Calculated properties

Cu7Ag in C2/m, #12 | r²SCAN | elastic stiffness constant C11 245 GPa | elastic stiffness constant C12 115 GPa | elastic stiffness constant C13 96.7 GPa | elastic stiffness constant C22 237 GPa | elastic stiffness constant C23 102 GPa | elastic stiffness constant C33 258 GPa
Yb(HF)(BF4)2F in P21/m, #11 | r²SCAN | calculated min. direct gap 1.07 eV | calculated SOC-corrected band gap 0.75 eV
LaAlSeS in Pm, #6, +0.8% (001) biaxial strain | PET-OMAD-S (machine-learned potential) | average volume per atom 23.4 Å^3/atom
NaHoSe2 in R-3m | r²SCAN+rVV10 | in-plane (ab) hole effective mass 0.53 m_0 | hole mass parallel to the c-axis 2.9 m_0
Sr2PdPt3Al4 in P-4m2 | r²SCAN | superconducting pairing gap 0.047 meV | superconducting London penetration depth 52 nm | coherence length 1800 nm | electronic heat capacity coefficient renormalised by electron-phonon coupling 16 mJ/(K² mol of formula units) | Fermi-level density of states g(E_F) summed over spin 0.46 per eV per atom | unscreened plasma energy ħω_pl 4.6 eV
Mg5Al2 in C2/m, #12 | r²SCAN | N_3p(E_F) of Al in states/(eV·Al atom) 0.46
C5H3NOS in P21/c, #14 | r²SCAN+rVV10 | m_h* (3° from a) 4.3 m_0 | hole effective mass along [010] 21 m_0 | m_h* (3° from c*) 48 m_0
LaSc2O4 in Cmcm, #63 | r²SCAN | Fermi-level density of states 0.20 per eV per atom
Z-phase TaCrN in P4/nmm | PBEsol | formation enthalpy -0.90 eV/atom
CdI2-type tin diselenide, native tin interstitial (Sn_i), at the allowed chemical potentials that minimize its formation energy | r²SCAN+rVV10 with HSE06 band edges (remark: further charges may be stable) | midgap formation energy 0.22 eV
La2W2O9 in P-1, interstitial H, in the growth that favours it most | r²SCAN with HSE06 band edges | E_f(q = +1, E_F = E_VBM) -2.55 eV | E_f(q = 0, E_F = E_VBM) 1.10 eV | E_f(q = -1, E_F = E_VBM) 5.20 eV
HfSi in Cmcm | r²SCAN | formation enthalpy -0.85 eV/atom [lab value: HfSi (Pnma): formation enthalpy -34 kcal/mol (298 K, listed as formation energy)]
IrPd2Ge4 in P-1, #2, under uniaxial strain of -2% in the [001] direction | r²SCAN | lattice parameter a 3.367 Å | b 6.223 Å | lattice constant c 6.391 Å | density 9.879 g cm⁻³ | mean nearest-neighbour distance 2.496 Å | shortest bond length from Ge to its first coordination sphere 2.490 Å
Cs2LiBiF6 in Fm-3m | r²SCAN+SOC | VB spin splitting 0.00 meV | valence-band spin-splitting strength α_v 0.00 eV Å | split-off gap in the conduction band 1.71 eV | spin-orbit-induced spin splitting in the conduction band 0.00 meV | spin-splitting coefficient α_CB 0.00 eV Å
MgY4Se7 in Cm | evGW0@PBEsol | calculated band gap 1.59 eV
Ba2ScInS5(100) surface in Cmc21, #36, Ba2ScInS5-terminated, with Ba2ScInS5 beneath | r²SCAN+rVV10 | E_surf 0.86 J/m2
PbNiC2O6 in R-3m, #166, at a pressure of 7.5 GPa | r²SCAN (remark: doubtful: two programs disagree under PBEsol) | CBM effective mass 1.70 m_0
Sc3PtAl3Sn2 in P-62m, #189 | r²SCAN | mean interband ε″ (800–2500 nm) 16
Zn2Ge2AsP3 in C2, #5, at T = 600 K | r²SCAN | phonon frequency at 50% of cumulative κ_lat (grain size 100 nm) 70 cm^-1 | phonon frequency at 90% of cumulative κ_lat (grain size 100 nm) 151 cm^-1
CoAg3Cu2(11-20) surface in P3m1, #156, 8.2 Å thick film | PBEsol | E_surf 1.27 J/m2
K2Nd2US6 in C2/m, #12 | r²SCAN+rVV10 | DOS effective mass m_d* of the conduction band 4.4 m_0 | N_C (300 K) 2.3e+20 cm⁻³ | energy difference from the first conduction band to the next with the same spin 0.24 eV | hole effective mass 19 m_0 | DOS effective mass m*_DOS (holes) 10 m_0 | effective valence band density of states (300 K) 8.3e+20 cm⁻³
K6OPo2 in P-3m1, #164 | r²SCAN+D3(BJ)-ATM | CBM effective mass 0.25 m_0
Mn2Pd3Zn in P2/m, #10 | r²SCAN | resistivity × MFP, worst axis 43.0 ×10⁻¹⁶ Ω m²
WAlB in Cmcm, (010) surface, ending in Al over W | r²SCAN | isotropic surface stress f (tensile positive) 4.8 N/m
TaRuIrGa in I-4m2, #119 | r²SCAN | volume-normalised absorption cross-section of a small spherical particle in water over 400–700 nm 6.5 μm²/μm³ | volume-normalised absorption cross-section of a small spherical particle in water over 700–1350 nm 4.1 μm²/μm³
SrLaAsSe in R3m, #160, phosphorus replacing selenium (PSe), 1 in every 7 substituted | r²SCAN0 | largest local spin magnetic moment μ_spin 0.089 μB
Sr6BiAl(BO3)6 in R-3 | r²SCAN with the gap of HSE06, with independent particles | film k at 365 nm 0.00 | index of refraction of the film at 365 nm 1.85
iron palladium in P4/nmm, #129 | phonons alone in PBEsol, with the spins held in order, at 300 K (remark: relaxed again to a c axis 9% longer than its try's) | phonon-limited electron MFP at room temperature 54.3 nm | phonon contribution to the electrical resistivity at room temperature 3.26 uOhm cm [lab value: FePd (P4/mmm): resistivity 18 μΩ cm (film, 31 nm, in the basal plane, 270 K, four-probe dc)]
SrMg2Cu in Cmcm | r²SCAN | ε_1 at 633 nm -2.8 | ε″(633 nm) 14
AcMnO4 in I41/amd, #141 | HSE06 | largest absolute integrated magnetization in any Mn atomic sphere 1.55 μB
Mg2Ir5GeB2 in P4/mbm, #127 | r²SCAN | elastic stiffness constant C11 391 GPa | elastic stiffness constant C12 181 GPa | elastic stiffness constant C13 145 GPa | elastic stiffness constant C33 486 GPa | elastic stiffness constant C44 96.7 GPa | elastic stiffness constant C66 121 GPa
Li2Al2SeS3 in C2 | r²SCAN | energy above the convex hull 5 meV per atom | cohesive energy 4.13 eV/atom | density 2.45 g cm⁻³